Tin
Electron affinity: 1.11 eV

Antimony
Electron affinity: 1.05 eV

Tellurium
Electron affinity: 1.97 eV

Iodine
Electron affinity: 3.06 eV